Formula	Symmetry	Case	Method	Result	lab value
SnGeO3	C2/c	calculated at 300 K	DFT (r2SCAN)	lattice thermal conductivity (a) 3.2 W/(m K); lattice thermal conductivity (b) 2.1 W/(m K); lattice thermal conductivity (c) 3.2 W/(m K)	-
2H-molybdenum(IV) selenide	-	calculated at 300 K	r2SCAN+rVV10	lattice thermal conductivity 34 W/(m K); isotopically pure lattice thermal conductivity 37 W/(m K); lattice thermal conductivity in 100 nm grains 14 W/(m K); lattice thermal diffusivity 18 mm²/s; isochoric heat capacity 1.84 MJ/(m³ K); heat capacity weighted anharmonic linewidth percent of frequency 0.30	thermal conductivity 30 W/(m K) (in the basal plane, 295 K, frequency-domain magneto-optical Kerr effect)